Computed values

With r²SCAN, we obtain for MgZrRh2 [P4/mmm] a volume of 16.1 Å³ per atom.
With r2SCAN+rVV10, we obtain for trigonal Bi3Sn2Cu [P3m1, No. 156] a volume of 29.6 Å³ per atom.
Calculations on monoclinic CdTl2Cs2F6 [C2/m, No. 12] with r²SCAN yield a volume of 24.5 Å³ per atom.
Calculations on HfMnCoSn [F-43m] with r²SCAN yield a volume of 14.9 Å³ per atom.
With MACE-MPA-0 (machine-learned potential), we obtain for trigonal MnZnF6 [P312, No. 149] a volume of 12.1 Å³ per atom.
With r2SCAN+U+rVV10, we obtain for CsCo2SbBr8 [R-3] a volume of 31.8 Å³ per atom.
Calculations on monoclinic HgAg2SiSe3Te [Cm, No. 8] (biaxial ε_∥ = +1.5%, (001) plane) with PET-OMat-S (machine-learned potential) yield a volume of 28.4 Å³ per atom.
With GGA-PBEsol, we obtain for orthorhombic TaTi3Si2 [Cmmm, No. 65] a volume of 15.1 Å³ per atom.
With r2SCAN+rVV10, we obtain for monoclinic TaFe3Se5 [C2/m, No. 12] a volume of 18.9 Å³ per atom.
Calculations on orthorhombic Lu7CsSe11 [Cmce, No. 64] with LDA yield a volume of 26.5 Å³ per atom. In the lab, it shows a volume of 28.19 Å³/atom (293 K, diffraction).
Calculations on rhombohedral U2PbSrO8 [R-3m, No. 166] with r²SCAN yield a volume of 13.9 Å³ per atom.
With r²SCAN, we obtain for monoclinic WTiCa2O6 [P21/c, No. 14] a volume of 11.5 Å³ per atom.
Calculations on tetragonal AgPtW [P4/nmm, No. 129] with BLYP yield a volume of 17.3 Å³ per atom.
With HSE, we obtain for orthorhombic La2S2HF [Ama2, No. 40] a volume of 18.8 Å³ per atom.
With r²SCAN, we obtain for LiAl3Si6 [Pmma] a volume of 18.5 Å³ per atom.
Calculations on RbMg4As3 [P4/mmm] with LDA yield a volume of 24.8 Å³ per atom.
With r²SCAN, we obtain for tetragonal FeLuNO [P4/mmm, No. 123] a volume of 11.8 Å³ per atom.
With GGA-PBEsol, we obtain for rhombohedral HfSc2SrO6 [R3, No. 146] a volume of 12.7 Å³ per atom.
Calculations on monoclinic Al7InAs7P [Cm, No. 8] with GFN1-xTB (tight binding) yield a volume of 22.1 Å³ per atom.
Calculations on TiRuTeO7 [P63mc] with r2SCAN+rVV10 yield a volume of 13.2 Å³ per atom.
Calculations on monoclinic Pd2Br6Cl [C2/c, No. 15] with r2SCAN+rVV10 yield a volume of 27.6 Å³ per atom.
With r²SCAN, we obtain for τ-boride Co21U2B6 a volume of 10.1 Å³ per atom. As measured, Co21U2B6 (Fm-3m) has a volume of 10.19 Å³/atom (diffraction).
With r²SCAN, we obtain for SrCa3 [C2/m] a volume of 46.3 Å³ per atom.
Calculations on orthorhombic Sc4TeS2 [Cmcm, No. 63] with r²SCAN yield a volume of 20.4 Å³ per atom.
Calculations on monoclinic Gd4Te3Se4 [C2/m, No. 12] with r2SCAN+rVV10 yield a volume of 30.4 Å³ per atom.
Calculations on orthorhombic IrTiSi [Pnma, No. 62] (at 10 gigapascals) with PET-OMAD-S (machine-learned potential) yield a volume of 13.7 Å³ per atom.
Calculations on RbK2Cu3P2 [R-3m] with r2SCAN+rVV10 yield a volume of 23.1 Å³ per atom.
With r²SCAN, we obtain for beta-cristobalite-type germanium(IV) oxide [I-42d, No. 122] (ε_[001] = -1.2%, uniaxial) a volume of 16.0 Å³ per atom. When unstrained GeO2 (P42/mnm) is measured, the volume is 9.26 Å³/atom (diffraction).
With r²SCAN, we obtain for Tc2Al [I4/mmm] a volume of 13.9 Å³ per atom.
With r²SCAN, we obtain for trigonal PdCsO6I [P312, No. 149] a volume of 17.6 Å³ per atom.
With r²SCAN, we obtain for hexagonal InPdU [P-62m, No. 189] a volume of 22.5 Å³ per atom.
Calculations on rhombohedral Pb7Sr2O16 [R-3, No. 148] with r²SCAN yield a volume of 14.1 Å³ per atom.